Q: What does r²SCAN give for K4Pd(PO4)2 (space group C2/m)?
A: The energy above the convex hull is 6 meV atom⁻¹, the cohesive energy is 4.66 eV/atom and the density is 2.99 g/cc.

Q: What does r²SCAN with HSE06 band edges give for Mg_Cu in Cu10 S13 Te4 (space group Cm) (Wyckoff 4b, (x, y, z) = (0.21, 0.25, 0.5)) (remark: further charges may be stable)?
A: The ε(+/0) − E_v is 1.18 eV and the E_c − ε(+/0) is 0.07 eV.

Task: estimate the r²SCAN result for the TiPt3/3C-SiC(001) interface.
Answer: interface energy E_int 1.12 J m⁻²

Q: What does r²SCAN+rVV10 with HSE06 band edges give for the NaO(10-10)/MgO(100) heterojunction?
A: The VBM of the film relative to the substrate is 0.656 eV and the CBM of the film relative to the substrate is -2.06 eV.

Q: What does r²SCAN give for BiSc6Se3S2 (space group C2/m)?
A: The absorptive part of the interband relative permittivity at 3 eV is 6.0 and the absorptive part of the interband relative permittivity at 5 eV is 7.7.

Q: What does r²SCAN give for Pd1 Se4 Y5 (space group C2/m)?
A: The density of states at the Fermi level is 0.50 per eV per atom.

Q: What does r²SCAN give for Ca1 Cu4 Y1 (space group Imm2)?
A: The absorptive part of the interband relative permittivity at 3 eV is 9.2 and the absorptive part of the interband relative permittivity at 5 eV is 4.5.

Task: estimate the PET-MAD-S 1.6 (machine-learned potential) result for rock-salt InAs (space group Fm-3m) (-3% uniaxial strain along [110]).
Answer: energy relative to the unstrained structure 4.414 meV atom⁻¹ and uniaxial stress σ (positive in tension) -2.172 GPa

Q: What does r²SCAN give for B2 Hf1 Ni2 (space group I4/mmm)?
A: The density is 10.44 g/cc, the energy relative to competing phases is 32 meV atom⁻¹, the cohesive energy is 6.29 eV/atom and the density of states at the Fermi level is 0.50 per eV per atom.

Q: What does r²SCAN give for CsCl-type PdAl ((001) in-plane biaxial strain of +2.4%)?
A: The calculated band gap is 0.00 eV.

Q: What does r²SCAN give for Al2 B2 Cr1 Mo1 (space group Amm2)?
A: The bare intraband plasma frequency ħω_p is 2.28 eV, the smallest eigenvalue of the unscreened plasma frequency tensor is 1.25 eV, the lowest plasmon energy ħω_pl is 21.88 eV, the fraction of incident sunlight absorbed by an opaque specimen is 52 %, the visible light transmittance of a 10 nm film is 20 % and the hyperbolic bandwidth is 0.05 eV.

Q: What does r²SCAN give for B6 Ru8 Y3 (space group Fmmm)?
A: The Bader partial charge averaged over Y sites is 1.74 e, the Bader partial charge averaged over Ru sites is -0.41 e and the Bader partial charge averaged over B sites is -0.32 e.

Q: What does r²SCAN+rVV10 give for Al1 Ga1 S3 (space group Cmc2_1)?
A: The Al quadrupolar coupling magnitude is 1.87 MHz and the highest nuclear quadrupole resonance frequency of aluminum is 0.540 MHz.

Q: What does r²SCAN give for a (1 1 1) slab of Ge1 Pt5 Sc1 (space group P4/mmm)?
A: The electron work function is 4.92 eV.

Task: estimate the r²SCAN+SOC result for conduction-band electrons in A-type yttrium sesquioxide.
Answer: Seebeck coefficient at 900 K and a carrier concentration of 1e+18 cm⁻³ -695 uV/K, Seebeck coefficient at 900 K and a carrier concentration of 1e+19 cm⁻³ -497 uV/K, Seebeck coefficient at 900 K and a carrier concentration of 1e+20 cm⁻³ -304 uV/K and Seebeck coefficient at 900 K and a carrier concentration of 1e+21 cm⁻³ -150 uV/K

Q: What does r²SCAN give for Ho(CH3ON)2(HCO2)3 (space group C2)?
A: The c_V(298 K) is 0.770 J/(g K).

Task: estimate the r²SCAN result for Ca2 Ir2 Pu1 (space group Immm).
Answer: Ca 3d partial density of states at the Fermi level per eV per Ca atom 0.14, Pu 6d partial density of states at the Fermi level per eV per Pu atom 0.33, Pu 5f partial density of states at the Fermi level per eV per Pu atom 0.79 and Ir 5d partial density of states at the Fermi level per eV per Ir atom 0.33

Q: What does r²SCAN give for TaPt9Cu2 (space group P4/mmm)?
A: The calculated band gap is 0.00 eV.

Q: What does HSE06 give for Ag3 Mg2 Si4 Sr2 Zn1 (space group Cm)?
A: The N(E) within ~0.4 eV of E_F is 0.323 states/eV per atom.

Task: estimate the phonons alone in r²SCAN, at 300 K result for Nb2CP MAX phase.
Answer: electronic mean free path ℓ at T = 300 K from r²SCAN, with any spin–orbit coupling correction included 7.2 nm and ρ_ph(300 K) 18.24 μΩ·cm

Q: What does r²SCAN give for Ca2 In6 O12 Ra1 (space group P-6)?
A: The effective mass of electrons in the (001) plane is 0.27 m0 and the effective mass of electrons along the crystallographic c axis is 0.25 m0.

Task: estimate the HSE06 result for Ag2 Ge1 S1 Te2 (space group Cmc2_1) (under 1 GPa).
Answer: calculated band gap 0.73 eV

Q: What does r²SCAN+rVV10 give for Ba2PdAl (space group R3m)?
A: The Ba 5d partial density of states at the Fermi level per eV per Ba atom is 0.74, the Pd 4d partial density of states at the Fermi level per eV per Pd atom is 0.17 and the Al 3p partial density of states at the Fermi level per eV per Al atom is 0.81.

Measurements on HoPO4 (I41/amd) find a volume of 11.86 Å³/atom (diffraction).
Task: estimate the LAK result for HoPO4 (space group I41/amd).
Answer: mean atomic volume 11.9 Å^3/atom

Q: What does r²SCAN+U give for Fe1 Mn1 O8 P2 (space group Pmc2_1)?
A: The m*_DOS (electrons) is 3.1 m0, the N_c at 300 K is 1.4e+20 cm⁻³, the CB1–CB2 separation within the CBM spin channel is 0.90 eV, the m_h is 1.7 m0, the density-of-states mass m_d* for holes is 3.6 m0 and the valence band effective density of states N_v at 300 K is 1.7e+20 cm⁻³.

Task: estimate the r²SCAN result for Ir3 Nb1 Y2 (space group P6_3/mmc).
Answer: absorptive part of the interband relative permittivity at 3 eV 18 and absorptive part of the interband relative permittivity at 5 eV 9.8

Task: estimate the r²SCAN result for Ca6 Co1 N5 (space group P6_3/mcm).
Answer: % change in a per 1% change in cell volume 0.32 and percent c-axis strain at 1% volumetric strain 0.35

Q: What does r²SCAN give for a (01-15) slab of Gd2 Ir3 Zn1 (space group R-3m)?
A: The E_surf is 1.69 J m⁻².

Task: estimate the r²SCAN+U+rVV10 result for Mn(H2PO4)2·2H2O (space group P2_1/c).
Answer: volume scaling exponent of the magnetic moment 0.01 and hydrostatic bulk modulus 42.5 GPa

Task: estimate the HSE06 result for Bi1 Br1 Mg1 S2 (space group C2/m).
Answer: calculated band gap 3.02 eV

Q: What does HSE06 give for Mn1 Na2 Np1 Te4 (space group P2/m)?
A: The calculated band gap in one spin channel is 2.30 eV.

Q: What does r²SCAN give for Eu3 O16 P4 Y1 (space group Cm)?
A: The stiffness matrix element C46 is 28.4 GPa.